According to r²SCAN, SrRu₂Ga₂B in P4/mmm has a distance to the convex hull of 0.0 meV/atom, an E_coh per atom of 4.89 eV per atom, a Fermi-level density of states of 0.36 per eV per atom, a γ_band of 5.10 mJ/(mol K²) and a density ρ of 7.29 g cm⁻³.
At the PBEsol+DMFT level, Mg3CuS3Se in Cm shows a coefficient of the T-linear term in the electronic heat capacity of 10.928 mJ/(mol K²).
At the r2SCAN+rVV10 level, salesite (copper(II) hydroxide iodate) (Cu(IO3)(OH)) shows a heat capacity at 50 K and constant volume of 23.8 J/(mol K), a heat capacity at 100 K and constant volume of 54.6 J/(mol K), a heat capacity at 200 K and constant volume of 95.9 J/(mol K), a heat capacity at 298 K and constant volume of 121.1 J/(mol K), a heat capacity at 600 K and constant volume of 150.5 J/(mol K) and a heat capacity at 1000 K and constant volume of 161.7 J/(mol K).
At the PBEsol+DMFT level, Zr₂Co in I4/mcm shows a coefficient of the T-linear term in the electronic heat capacity of 9.147 mJ/(mol K²). In experiments on it, the Sommerfeld coefficient is 27.99 mJ/(mol K²) (at a low temperature, by calorimetry).
According to r2SCAN+rVV10, Ba₆Pb₂NF in Fm-3m has a distance to the convex hull of 0.0 meV/atom, an E_coh per atom of 3.85 eV per atom, a Fermi-level density of states of 0.02 per eV per atom, a γ_band of 0.5 mJ/(mol K²), a density ρ of 6.30 g cm⁻³ and a formation energy per atom including spin-orbit coupling of -1.333 eV per atom.
At the r²SCAN level, NdPt2Ge2 in P4/nmm (remark: 4f levels left out) shows a distance to the convex hull of 11 meV/atom, a Fermi-level density of states of 0.49 per eV per atom, a γ_band of 5.75 mJ/(mol K²), a density ρ of 11.89 g cm⁻³ and a formation energy per atom including spin-orbit coupling of -0.970 eV per atom.
According to r²SCAN, Cu₉Ga₄ with 11/36 of the Cu sublattice occupied by Ni and 8/16 of the Ga sublattice by Zn has a ΔV/V on formation from the elements of -6.82 %, a formation energy relative to the pure elements of -0.1410 eV/atom and a reaction energy for formation from competing phases of 0.0337 eV/atom.
According to r²SCAN, Sc₄IrPt₂Zn in R-3m has a distance to the convex hull of 10 meV/atom, an E_coh per atom of 5.56 eV per atom, a Fermi-level density of states of 0.50 per eV per atom, a γ_band of 9.44 mJ/(mol K²), a density ρ of 9.79 g cm⁻³ and a formation energy per atom including spin-orbit coupling of -1.043 eV per atom.
According to r²SCAN, Sc₂RuZn in Fm-3m has a distance to the convex hull of 45 meV/atom, an E_coh per atom of 4.47 eV per atom, a Fermi-level density of states of 0.50 per eV per atom, a γ_band of 4.72 mJ/(mol K²) and a density ρ of 6.19 g cm⁻³.
At the r²SCAN level, Mg3Pt4Ge4 in Immm shows a distance to the convex hull of 67 meV/atom, an E_coh per atom of 4.52 eV per atom, a Fermi-level density of states of 0.29 per eV per atom, a γ_band of 7.6 mJ/(mol K²), a density ρ of 9.98 g cm⁻³ and a formation energy per atom including spin-orbit coupling of -0.551 eV per atom.
According to r²SCAN, CSi₅ in Imm2 has a lowest zone-centre optic mode frequency (negative when imaginary) of 139.4 cm^-1, a mean linear expansion coefficient α at 300 K of 2.772 ppm/°C, a thermodynamic Grüneisen parameter γ_th at 300 K of 0.528, a Cp (300 K) of 110.16 J/(mol K) and a third-law entropy at 298.15 K of 96.18 J/(mol K).
At the r²SCAN level, RuPt2 in Immm shows a distance to the convex hull of 46 meV/atom, an E_coh per atom of 5.86 eV per atom, a Fermi-level density of states of 1.24 per eV per atom, a γ_band of 8.76 mJ/(mol K²), a density ρ of 18.41 g cm⁻³ and a formation energy per atom including spin-orbit coupling of 0.022 eV per atom.
At the PBEsol+DMFT level, α-Sr₂VO₄ ((100) biaxial strain, ε = -1.5%) shows a coefficient of the T-linear term in the electronic heat capacity of 30.135 mJ/(mol K²).
According to r²SCAN, La₂Pd₆SiB in R-3m has a distance to the convex hull of 77 meV/atom, an E_coh per atom of 5.11 eV per atom, a Fermi-level density of states of 0.69 per eV per atom, a γ_band of 16.4 mJ/(mol K²) and a density ρ of 8.77 g cm⁻³.
At the r²SCAN level, Ca₂Rh₂Si in C2/c shows a distance to the convex hull of 0.0 meV/atom, an E_coh per atom of 4.72 eV per atom, a Fermi-level density of states of 0.50 per eV per atom, a γ_band of 5.90 mJ/(mol K²) and a density ρ of 5.19 g cm⁻³.
At the PET-MAD, harmonic, at constant volume, on a structure that the potential relaxed and DFT didn't level, NiAlAsSe in P3m1 shows a harmonic heat capacity at 298 K by a learned potential of 91.2 J/(mol K).